First-principles data

Fr<sub>8</sub>ZrSnTe<sub>8</sub> [Amm2, No. 38]
functional: r²SCAN
theoretical bandgap: 1.72 eV

IrRh3In4 [Im-3m]
functional: r²SCAN+SOC
theoretical bandgap: 0.00 eV

Fe<sub>2</sub>PtAl<sub>3</sub> [P4/mmm, No. 123]
functional: HSE
theoretical bandgap: 0.00 eV

CrCu<sub>4</sub> [C2/m, No. 12]
functional: HSE
theoretical bandgap: 0.00 eV

Ag<sub>2</sub>PbSTe<sub>2</sub> [Cmc2<sub>1</sub>, No. 36], constrained to the Ag<sub>2</sub>GeSTe<sub>2</sub> lattice
functional: HSE
theoretical bandgap: 0.00 eV

La3NdO4Se3 [Amm2]
functional: HSE
remark: 4f levels left out
theoretical bandgap: 2.28 eV

CsZnBr<sub>3</sub> [C2/c, No. 15]
functional: HSE
theoretical bandgap: 4.30 eV

AuPuO<sub>5</sub> [P-1, No. 2]
functional: HSE
theoretical bandgap: 1.37 eV

MoZn<sub>2</sub>Al [P4/mmm, No. 123]
functional: HISS+SOC
theoretical bandgap: 0.00 eV

SrCuF<sub>4</sub> [Cmc2<sub>1</sub>, No. 36]
functional: HSE
theoretical bandgap: 4.66 eV

MgCd3S4 [Pmn21]
functional: HSE
theoretical bandgap: 2.78 eV

Y<sub>2</sub>Mo<sub>2</sub>O<sub>7</sub> [Fd-3m, No. 227], under an applied pressure of 15 GPa
functional: r²SCAN
theoretical bandgap: 0.00 eV

BiCoIrO<sub>6</sub> [P4<sub>2</sub>nm, No. 102]
functional: r²SCAN+U
theoretical bandgap: 0.23 eV

Au<sub>3</sub>Hg<sub>2</sub>In<sub>3</sub>Te<sub>8</sub> [P-4, No. 81]
functional: HSE
theoretical bandgap: 0.00 eV

wurtzite gallium phosphide [P6<sub>3</sub>mc, No. 186]
functional: sX-LDA
theoretical bandgap: 1.80 eV
expt.: GaP (P63mc): band gap 2.19 eV (nanostructure, film, 10 K, photoluminescence excitation)

Pr<sub>3</sub>NbO<sub>7</sub> [Cmcm, No. 63]
functional: HSE
remark: 4f levels left out
theoretical bandgap: 4.29 eV

Ag<sub>2</sub>CdSiS<sub>4</sub> [I-42m, No. 121], start: r²SCAN
functional: GW (G₀W₀@r²SCAN)
theoretical bandgap: 2.27 eV
expt.: Ag2CdSiS4 (Pmn21): band gap 2.56 eV (powder, diffuse reflectance)

La2PaN4 [Pbam]
functional: HSE
theoretical bandgap: 0.56 eV

Al<sub>2</sub>B<sub>3</sub>N<sub>5</sub> [R3m, No. 160], under an applied pressure of 20 GPa
functional: evGW0@PBEsol
theoretical bandgap: 4.05 eV

Hg<sub>3</sub>BeSeTe<sub>3</sub> [Pmm2, No. 25]
functional: HSE
theoretical bandgap: 0.59 eV

Cs<sub>3</sub>TeO<sub>4</sub>Cl [P-43m, No. 215]
functional: r²SCAN+rVV10
theoretical bandgap: 3.70 eV

hexagonal Ge<sub>2</sub>Bi<sub>2</sub>Te<sub>5</sub> [P-3m1, No. 164], under biaxial strain of -2.4% in the (0001) plane, other dimensions fixed
functional: rev-vdW-DF2
theoretical bandgap: 0.29 eV

Rb4Fe16GeAsTe14 [Cm]
functional: r²SCAN
theoretical bandgap: 0.00 eV

Fr<sub>3</sub>Ag<sub>3</sub>Bi<sub>2</sub> [R-3m, No. 166]
functional: HSE
theoretical bandgap: 1.39 eV

Y<sub>6</sub>ZnGe<sub>2</sub>S<sub>14</sub> [P3, No. 143]
functional: r²SCAN
theoretical bandgap: 2.43 eV

NaGd<sub>2</sub>WO<sub>6</sub> [C2/m, No. 12]
functional: r²SCAN+U
theoretical bandgap: 1.97 eV

NaNp<sub>2</sub>F<sub>9</sub> [Pnma, No. 62]
functional: HSE
theoretical bandgap: 3.73 eV

Rb<sub>2</sub>NiMnS<sub>4</sub> [Fddd, No. 70]
functional: HSE
theoretical bandgap: 0.00 eV

LiScO<sub>2</sub> (lithium scandate) [I4<sub>1</sub>/amd, No. 141]
functional: DD-r²SCANH
theoretical bandgap: 6.95 eV

MgCrAs2O7 [P21/c]
functional: r²SCAN+U
theoretical bandgap: 1.53 eV

Tl<sub>3</sub>ScPu<sub>2</sub>Te<sub>6</sub> [C2/m, No. 12]
functional: HSE
theoretical bandgap: 1.16 eV

Cd<sub>4</sub>HgSe<sub>2</sub>Te<sub>3</sub> [R3m, No. 160], (010) facet, 9.0 Å thin film
functional: r²SCAN
theoretical bandgap: 1.56 eV